Simulation summary

* trigonal Eu₃Ir₂H₁₂ [P3̄m1, no. 164], Mössbauer hyperfine parameters of 193Ir: r2SCAN isomeric shift of iridium referred to Ir metal 0.55 mm/s
* Na5Ce2F12 [C2/m]: HSE06 magnitude of the largest Ce magnetic moment within atomic spheres 0.47 Bohr magnetons
* tetragonal Ba₂Ag₂SeTeBr₂ [P4mm, no. 99]: PBEsol frequency of the lowest Γ-point optical mode (negative values denote imaginary frequencies) 19.39 1/cm
* rocksalt zirconium mononitride [Fm3̄m, no. 225], (110) biaxial strain, ε∥ = +1.6%, ε⊥ = 0: PBEsol density of states N(E) averaged over approximately EF ± 0.2 eV 0.336 states/eV per atom, average electron speed at the Fermi level 10.01 10⁵ m/s, direction-averaged ωp 8.657 eV, direction-averaged resistivity scaling figure of merit (ρ0λ) 6.809 10⁻¹⁶ Ω m², strain energy 11.38 meV per atom, average in-plane normal stress (+ tensile, − compressive) 9.347 GPa; vs experiment: ZrN (Fm-3m): plasma energy 8.07 eV (film, 295 K, Drude-Lorentz fit to published optical spectra)
* SrPd2P2 [I4/mmm]: r2SCAN average QTAIM atomic volume of Sr 16.6 Å^3, average QTAIM atomic volume of Pd 17.8 Å^3, average QTAIM atomic volume of P 17.9 Å^3
* rhombohedral ZnGaPS [R3m, no. 160], calculated at 600 K: r2SCAN ω at 50% κph accumulation 50 1/cm, ω at 90% κph accumulation 113 1/cm
* cubic BZO, Ba 3d, reference: barium, in space group 229: r2SCAN VBM-referenced binding energy (BE) 778.13 eV, ΔBE -2.37 eV, initial-state contribution to the binding energy shift -4.19 eV, final-state relaxation component of ΔBE 1.83 eV
* amorphous S₀.₅Te₀.₄₂Ge₀.₀₈: r2SCAN+rVV10 (remark: a learned potential made the glass) material density 4.10 g cm⁻³
* monoclinic BaPdP [P2₁/c, no. 14]: r2SCAN+rVV10 average partial charge on barium by Bader partitioning 1.30 e, average partial charge on palladium by Bader partitioning -0.47 e, average partial charge on phosphorus by Bader partitioning -0.83 e
* tetragonal K₂NaOI [P4/mmm, no. 123]: r2SCAN+rVV10 electric field gradient Vzz at K -6.72 ×10²¹ V/m², η of the EFG at K 0.16, absolute value of the nuclear quadrupole coupling constant of potassium 9.80 MHz, highest ν_NQR(K) 4.92 MHz, electric field gradient Vzz at Na -4.96 ×10²¹ V/m², η of the EFG at Na 0.00
* Ba2CaUO6 [C2/m], O vacancy, site 8j at 0.04 0.26 0.31, in the growth that favours it most: r2SCAN with HSE06 band edges (remark: further charges may be stable) defect formation enthalpy with the Fermi energy at midgap -0.33 eV
* orthorhombic MgInBi [Pnma, no. 62]: r2SCAN+rVV10 average QTAIM atomic volume of Mg 8.3 Å^3, average QTAIM atomic volume of In 30.4 Å^3, average QTAIM atomic volume of Bi 45.4 Å^3
* tetragonal La₂MgZn₄Ga₃ [P4̄m2, no. 115], (1 1 2) surface, top layer ZnGa, then La₂MgZn₂Ga: r2SCAN vacuum work function 3.77 eV
* 4Hc-TaSe2 [P63mc]: r2SCAN+rVV10 average partial charge on tantalum by Bader partitioning 1.64 e, average partial charge on selenium by Bader partitioning -0.82 e
* monoclinic La₆P₅Te [C2/m, no. 12]: r2SCAN+rVV10 (remark: metallic, and in good metals electrons carry most of the heat) bulk-to-shear modulus ratio 1.67, longitudinal elastic wave velocity (vl) 5.01 km s⁻¹, speed of sound (transverse waves) 2.89 km s⁻¹, mean sound speed 3.21 km s⁻¹, Debye temperature 313 K, amorphous limit of the lattice thermal conductivity 0.64 W m-1 K-1
* Ba2IrZn2 [C2/m]: r2SCAN C44 15.3 GPa, C55 15.8 GPa, C66 15.3 GPa, C15 -1.4 GPa, C25 -2.5 GPa, C35 -2.7 GPa
* tetragonal hafnium germanate [P4̄2₁m, no. 113], (1 0 0) surface, 9.2 Å slab: HSE06 theoretical bandgap 4.87 eV
* trigonal CsKPbF₆ [P3m1, no. 156], (0001) biaxial strain, ε∥ = -3%, ε⊥ = 0: OFR2 strain energy 8.759 meV per atom, average in-plane normal stress (+ tensile, − compressive) -2.516 GPa
* rhombohedral Ta₄W [R3̄m, no. 166], keeping the V₄W lattice: PBEsol (remark: without LO-TO splitting) highest phonon wavenumber at q = 0 (without LO–TO splitting) 254 1/cm
* tetragonal MgZr₅Zn₄ [P4/mmm, no. 123]: r2SCAN plasma energy 1.88 eV, rms electron group velocity at EF 3.36 ×10⁵ m/s, ρλ 48.9 ×10⁻¹⁶ Ω m², lowest plasma frequency ωp 1.73 eV, largest principal plasma frequency 1.95 eV, electrical resistivity times electron mean free path (ρ·λ) for transport along the best axis 45.9 ×10⁻¹⁶ Ω m²
* hexagonal Li₂Ba₂BiP [P6̄m2, no. 187]: r2SCAN+rVV10 Ba 5p orbital occupancy per atom 6.0, barycentre of the filled part of the Ba 5p band referenced to the valence band edge Ev -13.52 eV, Bi 6s orbital occupancy per atom 1.8, barycentre of the filled part of the Bi 6s band referenced to the valence band edge Ev -9.80 eV, Bi 6p orbital occupancy per atom 4.9, barycentre of the filled part of the Bi 6p band referenced to the valence band edge Ev -1.26 eV
* orthorhombic Zr₂MoTc₃ [Cmcm, no. 63]: r2SCAN D_calc 9.14 g cm⁻³, cohesive energy 6.27 eV per atom, total DOS at the Fermi energy 0.894 per eV per atom
* tetragonal Sr₂CaMg₅ [I4/mmm, no. 139]: r2SCAN absolute value of the nuclear quadrupole coupling constant of calcium 0.202 MHz, highest ν_NQR(Ca) 0.043 MHz
* Bi2SeCl2 [C2/m]: r2SCAN+SOC Eg (r2SCAN+SOC) 0.00 eV
* triclinic C₁₁H₄Cl₂F₃N₅O₃S₄ [P1̄, no. 2]: r2SCAN+rVV10 C 2p orbital occupancy per atom 2.3, barycentre of the filled part of the C 2p band referenced to the valence band edge Ev -6.59 eV, H 1s orbital occupancy per atom 0.6, barycentre of the filled part of the H 1s band referenced to the valence band edge Ev -6.08 eV, O 2p orbital occupancy per atom 4.9, barycentre of the filled part of the O 2p band referenced to the valence band edge Ev -3.59 eV
* IrCu2Zn8 [Immm]: r2SCAN unscreened intraband plasma energy 5.77 eV, minimum unscreened plasma energy over polarizations 4.49 eV, lowest plasmon energy 13.89 eV, −ε1/ε2 at 633 nm 0.61, solar absorptance αs (opaque) 33 %, VLT (10 nm film) 25 %
* tetragonal NaAcCr₂O₈ [I4̄m2, no. 119]: r2SCAN convex hull distance ΔE_hull 0.0 meV per atom, cohesive energy 5.27 eV per atom, D_calc 4.34 g cm⁻³, E_form (SOC) -2.413 eV per atom
* orthorhombic PtPd₄Cu₃ [Pmma, no. 51], V_Pt (q = 0), periodic cell with 32 atoms: r2SCAN average displacement of first-nearest-neighbor atoms away from the defect site -0.043 Å, max. displacement of host atoms 0.113 Å
* Pb3VCl8 [C222]: r2SCAN+U+rVV10 shifted to the HSE06 gap theoretical onset–gap separation (E_onset − E_gap) 0.24 eV, threshold energy for direct absorption of 10 per micrometer 4.21 eV, α_direct at λ = 589 nm 0.00 per μm, ideal solar conversion efficiency of a 0.5 micron thick PV cell without phonon-assisted absorption 7.2 %
* orthorhombic Ag₂CuF₄ [Cmmm, no. 65], (1 1 1) surface, top layer a half-occupied layer of Ag, then F: r2SCAN outward shift δz of outer Ag atoms with respect to mid-slab -1.20 Å
* rhombohedral CsMn₂PuCl₈ [R3̄, no. 148]: r2SCAN+U convex hull distance ΔE_hull 74 meV per atom, D_calc 3.52 g cm⁻³
* cubic La₅Ru₃Ga₂ [I2₁3, no. 199]: r2SCAN La 5d orbital occupancy per atom 2.2, lanthanum 5d band centre (filled states only, Fermi level at zero) -1.99 eV, La 4f orbital occupancy per atom 0.2, lanthanum 4f band centre (filled states only, Fermi level at zero) -1.51 eV, Ru 4d orbital occupancy per atom 7.4, ruthenium 4d band centre (filled states only, Fermi level at zero) -2.00 eV